Simulation summary

Ba1 Ca2 O5 Rh1 (Immm, orthorhombic) by r2SCAN shifted to the HSE06 gap → refractive index at long wavelengths 2.90, electronic permittivity 8.40, birefringence at long wavelengths 1.782, birefringence at 589 nm 0.877, onset of direct absorption at 1 per μm 1.60 eV
film of α-Pt₂Si(101) on monoclinic AlNbO₄(201̄), lattice match 3 by r2SCAN+rVV10 with HSE06 band edges (remark: this method failed a lab check: a barrier's change between two metals on one substrate) → electron barrier 2.60 eV, hole barrier 2.52 eV
La3Ir2Cu (Pnma), (001) surface by RPBE (remark: on (001), next to La) → barrier to splitting adsorbed N2 in RPBE 0.86 eV, barrier to splitting gaseous N2 in RPBE 0.41 eV, energy of N2's fragments side by side in RPBE -1.47 eV, transition-state energy for splitting N2 in RPBE 0.406 eV
Ge3 La2 Rh4 (Cmce, orthorhombic) by DFT (r2SCAN) → electrons per atom (filled shells, Ge 4s) 1.3, band centre from the Fermi level (filled shells, Ge 4s) -9.26 eV, electrons per atom (filled shells, Ge 4p) 2.7, band centre from the Fermi level (filled shells, Ge 4p) -3.61 eV
Ag1 Al1 Cu1 F6 (P3̄1c, trigonal) by DFT (r2SCAN) (remark: has imaginary modes; without LO-TO splitting) → highest zone-center phonon frequency 638 cm⁻¹
(100) Ba1 Cu4 Fe1 La4 O13 surface (P4/m, tetragonal), terminated by half a plane of Ba, with CuO beneath by DFT (r2SCAN) → work function 3.70 eV
Lu4C2SbAs (P-6m2) by PET-OMat-S (machine-learned potential) → volume 19.7 Å³ per atom
Heusler Co₂MnGe(110)/cubic SrTiO₃(110) by r2SCAN+rVV10 (remark: this method failed a lab check: work of separation) → work of separation 1.34 J/m²
C1 Sc3 Si1 (Pm3̄m, cubic), Pb-for-Si substitution, 1 of 8 replaced by DFT (r2SCAN) → lattice constant a 4.434 Å, mean distance from the doped site to its 12 nearest neighbours 3.207 Å, change in volume per atom 1.025 %
calcium metaborate-I, T = 300 K by DFT (r2SCAN) → lattice thermal conductivity within one 100 nm grain (c) 1.8 W/(m K)
Al1 Co3 Ge2 (P6/mmm, hexagonal) by hybrid DFT (HSE06) → calculated band gap 0.00 eV
silicon(IV) oxide (P2₁, monoclinic), [100]–[010] shear strain: +1.5% by hybrid DFT (HSE06) → mean electron effective mass 0.57 electron masses [experiment: SiO2 (amorphous): electron mass 0.5 m_e (film, tunnelling effective mass, thermally grown thin oxide, Fowler-Nordheim tunnelling)]
Cu2In (I4/mmm) by DFT (LDA) → density of states within about 0.2 eV of the Fermi level 0.241 states/eV per atom, mean Fermi velocity 11.67 10⁵ m/s
Cl6 Mg1 Na1 Sb1 (P3̄1c, trigonal) by hybrid DFT (HSE06) → calculated band gap 4.24 eV
Be4 S5 Zn1 (P2₁, monoclinic) by DFT (r2SCAN) → net magnetic moment 0.00 μB per atom
O3 Ti1 Tl2 (Pnma, orthorhombic), T = 300 K by DFT (r2SCAN) → lattice thermal conductivity within one 100 nm grain (a) 0.64 W/(m K), lattice thermal conductivity within one 100 nm grain (b) 1.4 W/(m K), lattice thermal conductivity within one 100 nm grain (c) 0.70 W/(m K)
a-Zr₀.₉₅Ti₀.₀₅O₂ by r2SCAN+rVV10 (remark: a learned potential made the glass) → density 5.60 g/cm³
Li1 O5 Ti1 V1 (C2/c, monoclinic) by DFT (r2SCAN) → field gradient Vzz (Li) 0.22 ×10²¹ V/m², field gradient's asymmetry (Li) 0.26, quadrupole coupling size (Li) 0.211 MHz, highest NQR line (Li) 0.107 MHz, field gradient Vzz (Ti) -8.70 ×10²¹ V/m², field gradient's asymmetry (Ti) 0.36
Au1 Rh1 Sb2 Ta12 (Pmm2, orthorhombic), -0.8% (001) biaxial strain by DFT (r2SCAN) → volume 17.6 Å³ per atom
(001) L10 TiGa surface, Ti-terminated, with Ga beneath by DFT (r2SCAN) → work function 4.64 eV
rocksalt chromium(III) nitride (Fm3̄m, cubic) by DFT (r2SCAN) → largest spin moment within a sphere 2.33 μB [experiment: ordered moment 2.4 μB (for Cr, in the orthorhombic phase below the Néel point, by neutron diffraction)]
(131̄) monoclinic copper germanium sulphide surface (Cc, monoclinic) by DFT (r2SCAN) (remark: may be polar) → surface energy 0.46 J/m²
CO2 (P42/mnm), at 0.5 GPa by DFT (LDA) → mean electron effective mass 1.07 electron masses
(001) Au1 Sb1 Te1 surface (C2/c, monoclinic), Te-terminated, with Au beneath, from the bulk band edges by r2SCAN+rVV10 → surface electron affinity 5.18 eV